In the lab, LaScO3 (Pnma) shows a band gap of 6.0 eV (onset of optical conductivity). With r2SCAN meta-GGA, we obtain for orthorhombic LaScO3 (Pnma) a bandgap (r2SCAN, SOC not included) of 4.50 eV. With r2SCAN meta-GGA, we obtain for CeY3S6 (cerium yttrium sulfide) (P2_1/m, monoclinic) a bulk elastic modulus of 74 GPa. With HSE06 hybrid DFT, we obtain for the (001) surface of K2PbO2 (P-1) (ending in K over Pb, from the bulk band edges) a valence band maximum below the vacuum level of 3.31 eV. With r2SCAN meta-GGA, we obtain for HfMn2B2 (hafnium manganese boride) (I4/mmm, tetragonal) a largest sphere-integrated spin magnetic moment of 2.33 μ_B. With r2SCAN meta-GGA, we obtain for CsK2AuO2 (cesium potassium gold oxide) (Pnma, orthorhombic) (at 300 K) a 50% thermal conductivity accumulation frequency of 29 cm^-1 and a 90% thermal conductivity accumulation frequency of 122 cm^-1. With HSE06 hybrid DFT, we obtain for RbNdSe2 (rubidium neodymium selenide) (R-3m, rhombohedral) (remark: 4f levels left out) a theoretical bandgap energy of 2.65 eV. Calculations on La2OSeCl2 (Pmc2_1, orthorhombic) with r2SCAN meta-GGA yield a mean atomic volume of 23.9 Å3/atom. Calculations on FeAlSi (iron aluminum silicide) (I4mm, tetragonal) with mTASK yield a mean density of states in a window of roughly ±0.4 eV centred on E_F of 0.139 states/eV per atom, a spin polarization ratio near the Fermi energy of 90.43 % and a maximum local spin moment of 1.405 μ_B. In experiments on NaLuS2 (R-3m), the volume is 21.49 Å³/atom (293 K, diffraction). Calculations on NaLuS2 (R-3m) with DFT (PBEsol) yield a mean atomic volume of 21.1 Å3/atom. Experiment gives K2Ag2GeSe4 (orthorhombic) a band gap of 2.0 eV. With HSE06 hybrid DFT, we obtain for K2Ag2GeSe4 (Fddd, orthorhombic) a theoretical lowest direct bandgap of 2.10 eV and a theoretical fundamental gap including spin–orbit effects of 2.03 eV. Calculations on NaBiSn2O6 (C2/m) with DFT (PBEsol) yield a speed of sound (shear waves, polycrystal) of 2.253 km/s and a θ_D from elastic constants of 293.0 K. Calculations on V4N3 (vanadium nitride) (I4/mmm, tetragonal) (on the lattice of Nb4N3) with MS-B86bl yield a theoretical bandgap energy of 0.00 eV. With r2SCAN meta-GGA, we obtain for a neutral Sr vacancy in SrBi2Ta2O9 (Aea2) (Sr-rich) (remark: Another defect let the crystal relax to a form that is 5 meV per atom lower, so the crystal is unstable at 0 K) a formation energy without structural relaxation of 10.54 eV and a change in net magnetisation of 2 μ_B. Calculations on Ag2CdSiSe2S2 (Fmm2, orthorhombic) with r2SCAN meta-GGA yield an elastic tensor component C11 of 81.6 GPa, an elastic tensor component C12 of 39.6 GPa, an elastic tensor component C13 of 49.0 GPa, an elastic tensor component C22 of 92.4 GPa, an elastic tensor component C23 of 52.1 GPa and an elastic tensor component C33 of 73.6 GPa. With r2SCAN meta-GGA, we obtain for LiLaMg2Ge2 (lithium lanthanum magnesium germanide) (P-3m1, trigonal) a DOS(E_F) of 0.067 per eV per atom. Calculations on Pb3GeO4 (I4mm, tetragonal) with DD-RSH-CAM yield a theoretical E_g^dir of 3.159 eV.